Calculated properties

| compound | space group | system | observed | theory | remark | result |
|---|---|---|---|---|---|---|
| AlB2-type titanium diboride | - | +2.4% uniaxial strain along [1-100] | - | PBEsol | - | lowest zone-centre optic mode frequency (negative when imaginary) 501.8 cm-1; e-ph coupling constant 0.104; conduction-electron mean free path at 300 K 42.28 nm |
| H8MgTi10 | I4/mmm | - | - | PBE | - | calculated density 4.15 g/cc; decomposition energy (negative if stable) 55 meV/atom; cohesive energy 4.07 eV atom⁻¹; density of states at the Fermi level 0.95 per eV per atom |
| Ag3CaGe2 | Imma | - | - | r2SCAN | - | calculated density 6.89 g/cc; decomposition energy (negative if stable) 197 meV/atom; cohesive energy 3.16 eV atom⁻¹; density of states at the Fermi level 0.35 per eV per atom |
| HfSe6Zr | Pm | - | - | HSE06+D3 | - | average volume per atom 22.4 Å³/atom |
| MnF4 | I41md | element: Li | - | r2SCAN+U | - | mean binding energy of lithium atoms occupying interstitial voids 5.54 eV atom⁻¹; average open-circuit voltage (OCV) for Li insertion 5.54 V; volumetric strain ΔV/V0 due to filling with Li 11.3 %; inserted Li per f.u. 0.5; energy above the convex hull of competing phases when fully loaded with lithium 28 meV/atom |
| Ga4Na | I4/mmm | - | - | HSE06 | - | calculated density 4.98 g/cc |
| Cd3Hg2S2Te3 | Cm | +1.5% biaxial strain in the (001) plane | - | r2SCAN | doubtful: it includes the strain energy of another functional's geometry | energy relative to the unstrained structure -4.119 meV/atom |
| chalcopyrite As2GaIn | - | - | - | SevenNet-0 (machine-learned potential) | - | bulk modulus 48 GPa |
| GeRb3S3 | C2/m | - | - | HSE06 | - | theoretical Eg 3.35 eV |
| BCl2LiSc2 | P-3m1 | - | - | r2SCAN | - | calculated density 2.85 g/cc; cohesive energy 4.51 eV atom⁻¹ |
| F6SiV | P-31c | - | - | r2SCAN+U | the magnetic order is undecided | saturation magnetization 0.40 T; FM stabilisation energy against the most favourable competing order 0.0 meV per magnetic atom |
| L10 AuCu | P4/mmm | at 6 GPa | AuCu (P4/mmm) at ambient pressure: volume 14.39 Å³/atom (diffraction) | r2SCAN | - | average volume per atom 14.1 Å³/atom |